Computed values

## monoclinic VMoSi4 (C2/m, No. 12)
DFT-r2SCAN results
formation energy per atom: -0.4 eV/atom

## tetragonal Nb2Ru (I4/mmm, No. 139)
DFT-PBEsol results
formation energy per atom: -0.2 eV/atom

## K10MgSc8GeS20 (P2/m)
r²SCANh results
formation energy per atom: -1.9 eV/atom

## beta-anhydrous magnesium sulfate
DFT-r2SCAN results
formation energy per atom: -2.1 eV/atom
lab value: formation enthalpy -1290 kJ/mol (powder, 298.15 K, HCl solution calorimetry by Ko and Daut)